Computed values

Q: What does rev-vdW-DF2 give for GaLiCs2Cl6 [Fm-3m] (pressure: 1 GPa)?
A: The calculated bandgap is 2.3 eV.

Q: What does r²SCAN+D3(BJ) give for HBr phase III [Cmc21] (-1.2% biaxial strain in the (001) plane) (remark: doubtful)?
A: The average volume per atom is 22 Å³ per atom.
As measured, unstrained HBr (Cmc21) has a volume of 23.36 Å³/atom (diffraction).

Task: estimate the r²SCAN+rVV10 result for InKS2 [C2/c].
Answer: hull distance 0.0 meV per atom, crystal binding energy relative to isolated atoms 3.59 eV/atom and ρ 3.27 g/cm³

Task: estimate the r²SCAN+rVV10 result for the TaSi2(10-10)/Sc2C(01-11) interface.
Answer: work of separation per unit area 3.24 J/m^2, shortest interatomic distance across the interface 1.83 angstrom and work function difference (TaSi2 minus Sc2C) 1.39 eV